First-principles data

r²SCAN predicts that BaNiTiSeS2 [Cmcm] (no spin) has an atomic volume of 21 A^3/atom.
PBE gives monoclinic CuFeS4 [P2_1/c, No. 14] an atomic volume of 15 A^3/atom.
r2SCAN+rVV10 predicts that orthorhombic Cs2MnTe2 [Ibam, No. 72] has an atomic volume of 43 A^3/atom. Experiment gives it a volume of 43.20 Å³/atom (diffraction).
PET-OMAD-S (machine-learned potential) gives cubic RbNaTiF6 [F-43m, No. 216] an atomic volume of 16 A^3/atom.
rev-vdW-DF2 gives tetragonal B2NAs [P-4m2, No. 115] (at p = 9 GPa) an atomic volume of 9 A^3/atom.
r²SCAN predicts that KHSO4 [P212121] has an atomic volume of 14 A^3/atom. As measured, KHSO4 (Pbca) has a volume of 13.95 Å³/atom (diffraction).
r2SCAN+U predicts that monoclinic ZnFe2(AsO4)2(OH)2 [P2_1/c, No. 14] has an atomic volume of 11 A^3/atom. Experimentally, it has a volume of 10.94 Å³/atom (diffraction).
r²SCAN predicts that tetragonal Pd5InSb [P4/mmm, No. 123] has an atomic volume of 17 A^3/atom.
r²SCAN gives trigonal Cu3Zr5Te12 [P-3m1, No. 164] an atomic volume of 30 A^3/atom.
r²SCAN gives Li4TiGeO6 [C2/m] an atomic volume of 9 A^3/atom.
r2SCAN+rVV10 predicts that orthorhombic LuWN3 [Pmc2_1, No. 26] has an atomic volume of 12 A^3/atom.
PBE gives rhombohedral U2Ga2Te [R-3m, No. 166] an atomic volume of 25 A^3/atom.
r²SCAN predicts that MnS [P63/mmc] has an atomic volume of 17 A^3/atom. Experiment gives MnS (F-43m) a volume of 21.95 Å³/atom (diffraction).
r2SCAN+rVV10 gives monoclinic Al(OH)2Br·2H2O [C2/c, No. 15] an atomic volume of 11 A^3/atom. Measurements on Al(OH)2Br·2H2O (C2/c) find a volume of 10.96 Å³/atom (296 K, diffraction).
r²SCAN predicts that trigonal Si35BC35N [P31m, No. 157] has an atomic volume of 10 A^3/atom.
r2SCAN+rVV10 predicts that tetragonal GdCu2Ge2 [I4/mmm, No. 139] has an atomic volume of 17 A^3/atom.
r2SCAN+U gives orthorhombic Li11Co6O18 [Fdd2, No. 43] an atomic volume of 8 A^3/atom.
revTPSS gives trigonal HgAs2O6 [P-31m, No. 162] an atomic volume of 12 A^3/atom. Experimentally, it has a volume of 11.28 Å³/atom (293 K, diffraction).
LDA predicts that hcp Y (at p = 4 GPa) has an atomic volume of 28 A^3/atom. As measured, Y (P63/mmc) at ambient pressure has a volume of 33.79 Å³/atom (diffraction).
r²SCAN predicts that EuNi2Sb2 [I4/mmm] has an atomic volume of 21 A^3/atom.
r2SCAN+rVV10 gives orthorhombic TlNO3 [Pnma, No. 62] an atomic volume of 16 A^3/atom.
r²SCAN gives rhombohedral K4Nb3SbO12 [R3m, No. 160] an atomic volume of 13 A^3/atom.
r2SCAN+rVV10 predicts that trigonal Nb5B8Cl2 [P-3m1, No. 164] has an atomic volume of 11 A^3/atom.
PBEsol gives MgPtSn [F-43m] an atomic volume of 21 A^3/atom.
r2SCAN+U predicts that hexagonal Li2CrO3 [P6_122, No. 178] has an atomic volume of 10 A^3/atom.
PBE gives Ta2W2Mo [I4mm] (+2% biaxial strain in the (001) plane) an atomic volume of 17 A^3/atom.
r2SCAN+rVV10 predicts that orthorhombic TeSeO4 [Cmc2_1, No. 36] has an atomic volume of 15 A^3/atom. In the lab, TeSeO4 (P1) shows a volume of 15.14 Å³/atom (diffraction).
r²SCAN gives cubic Cs3OI [Pm-3m, No. 221] an atomic volume of 40 A^3/atom.
r2SCAN+rVV10 gives trigonal GeSb4Te4 [P-3m1, No. 164] an atomic volume of 31 A^3/atom.
r²SCAN predicts that cubic LiBa2In [Fm-3m, No. 225] has an atomic volume of 40 A^3/atom.
r2SCAN+rVV10 gives Ag4Fe2Cr2O11 [P321] an atomic volume of 18 A^3/atom.
PBEsol gives hexagonal LaI3 [P6_3/m, No. 176] an atomic volume of 38 A^3/atom.